DFT results

With r2SCAN meta-GGA, we obtain for PtNi8La2Si in Immm, no. 71 a lowest Γ-point phonon frequency excluding acoustic modes (imaginary reported as negative) of 66.09 1/cm.
Experiment gives ZnTe (P63mc) a band gap of 2.3 eV (nanostructure, micro-photoluminescence of single nanowires at room temperature). Calculations on wurtzite ZnTe in P63mc, no. 186 (+1.5% uniaxial strain along [11-20]) with GLLB-SC yield a calculated energy band gap of 1.91 eV.
Calculations on SrKAsO4 in P212121, no. 19 with r2SCAN meta-GGA yield an electric field gradient V_zz at K of 1.34 ×10²¹ V/m², an electric field gradient asymmetry η at the potassium nucleus of 0.84, a size of the K NMR quadrupolar coupling C_Q of 1.96 MHz, a highest nuclear quadrupole resonance frequency of potassium of 1.09 MHz, an electric field gradient V_zz at Sr of 3.85 ×10²¹ V/m² and an electric field gradient asymmetry η at the strontium nucleus of 0.62.
Calculations on ordered AgSn0.5Si0.5Te2 in Fmm2, no. 42 with r2SCAN+rVV10 yield a specific isochoric heat capacity c_v at T = 298 K of 0.219 J/(g K).
Calculations on C16H13BrN4O4S in P-1, no. 2 with r2SCAN+rVV10 yield a size of the Br NMR quadrupolar coupling C_Q of 555 MHz and a highest nuclear quadrupole resonance frequency of bromine of 278 MHz.
Calculations on cadmium silicon arsenide (110) (I-42d) on top of cadmium germanium arsenide (110) (I-42d) with r2SCAN+rVV10 yield a work of separation W_sep of 1.48 J/m², a distance between the closest film and substrate atoms of 2.37 Å and a dipole-induced energy shift at the interface of 0.02 eV.
With r2SCAN meta-GGA, we obtain for Sn4PdRhCa2 in Amm2, no. 38 a calculated energy band gap of 0.00 eV.
Calculations on Hg3VSe2F6 in C2/m with r2SCAN+U+rVV10 yield a spin splitting between the valence band edges of 1.50 eV and an opposite-spin CBM relative to the overall CBM of 0.67 eV.